Calculated properties

Calculations on TlMgNpBr6 (P-31c) with r²SCAN+U yield a number of electrons in occupied 6s states per Tl atom of 2.0, a Tl 6s-band center vs. VBM (occupied states) of -4.13 eV, a number of electrons in occupied 6p states per Tl atom of 0.7, a number of electrons in occupied 6d states per Np atom of 1.7, a number of electrons in occupied 5f states per Np atom of 4.2 and a Np 5f-band center vs. VBM (occupied states) of -0.32 eV.

As measured, Bi12GeO20 (I23) has a linear thermal expansion coefficient of 16.8 10⁻⁶/K (cubic) and a volume of 15.82 Å³/atom (diffraction). With r2SCAN, we obtain for sillenite Bi12GeO20 an αV/3 at 300 K of 16.0 ppm/°C, an average linear CTE (300–1000 K) of 16.8 ppm/°C, an average Gruneisen parameter at 300 K of 1.36, a rate of pressure rise with temperature at constant volume at 300 K of 2.9 MPa/K, a zero-point volume expansion of 0.58 % of volume and a 300 K volume of 16.31 Å³ per atom.

Calculations on half-Heusler AuGdPb with r2SCAN yield a solar energy absorption of an opaque layer of 48 %, a fraction of daylight transmitted by a 10-nm-thick film of 21 % and an average imaginary part of the interband relative permittivity (800–2500 nm) of 19.

Calculations on the point defect S(P) in BaCuP3Si2 (P2_1/m, No. 11) (Wyckoff 4f, x = 0.38, y = 0.55, z = 0.25, most favourable chemical potentials for this defect) with r²SCAN with HSE06 band edges (remark: further charges may be stable) yield a defect formation energy at mid-gap of 1.48 eV.

Calculations on YSc5As6 (C2/m) with r2SCAN yield a formation enthalpy of -1.6 eV atom⁻¹.

Calculations on AgCuZnSiTe4 (I-4) with r²SCAN+rVV10 yield a Vzz at the Zn nucleus of 1.99 ×10²¹ V/m², a Zn-site field-gradient asymmetry parameter of 0.00, a magnitude of the Zn quadrupole coupling constant of 5.88 MHz, a highest pure quadrupole resonance frequency of zinc of 1.76 MHz, a Vzz at the Si nucleus of 0.26 ×10²¹ V/m² and a Si-site field-gradient asymmetry parameter of 0.00.

With r²SCAN+rVV10, we obtain for Zr22Hf8.2Ta2.6O67.1 glass (remark: a learned potential made the glass) a harmonic specific heat at 100 K of 0.149 J/g·K, a harmonic specific heat at 150 K of 0.230 J/g·K, a harmonic specific heat at 200 K of 0.294 J/g·K, a harmonic specific heat at 250 K of 0.341 J/g·K, a harmonic specific heat at 300 K of 0.375 J/g·K and a harmonic specific heat at 400 K of 0.418 J/g·K.

Calculations on Y3RhB7 (Cmcm) with r2SCAN yield an unscreened Drude plasma frequency ħω_p of 2.22 eV, a minimum Drude plasma frequency over polarization directions of 1.85 eV, an energy of the lowest-lying plasmon of 18.30 eV, a solar energy absorption of an opaque layer of 55 %, a fraction of daylight transmitted by a 10-nm-thick film of 33 % and a hyperbolic bandwidth of 0.00 eV.

With r2SCAN, we obtain for CaCoGa (P4/nmm, No. 129) a Ga-site field-gradient asymmetry parameter of 0.00, a magnitude of the Ga quadrupole coupling constant of 11.3 MHz and a highest pure quadrupole resonance frequency of gallium of 5.66 MHz.

With HSE06, we obtain for Ce2NaRb3Te6 (C2/m, No. 12) a computed bandgap of 1.4 eV.

With LDA, we obtain for Co2Cu3NiSn2 (Pm, No. 6) a computed bandgap of 0.0 eV.

With r²SCAN+rVV10, we obtain for TiNi2As2 (P-3m1) a V/N of 15 Å³ per atom.

With r2SCAN, we obtain for Ba2Ga5Al3 (P-4m2) a number of electrons in occupied 3p states per Al atom of 2.3 and a centre of gravity of the occupied Al 3p states with respect to the Fermi energy of -3.03 eV.

Calculations on Ba2O2SeTeZn2 (P3m1, No. 156) with r²SCAN shifted to the HSE06 gap yield a n(E ⊥ c) at 589 nm of 2.50 and a refractive index along the c axis at 589 nm of 2.21.

With HSE06, we obtain for interstitial N in ZrNBr (R-3m) an ε(+1/-1) − Ev of 1.02 eV, an Ec − ε(+1/-1) of 1.34 eV, an ε(-1/-3) − Ev of 2.18 eV and an Ec − ε(-1/-3) of 0.18 eV.

With r²SCAN shifted to the HSE06 gap, we obtain for Na2SmBiS4 (P2/m) a 589 nm index of refraction with vibration direction nearly normal to (001) of 2.58, an index of refraction at 5° to the a-axis for a wavelength of 589 nm of 2.81 and a refractive index nb at 589 nm of 2.84.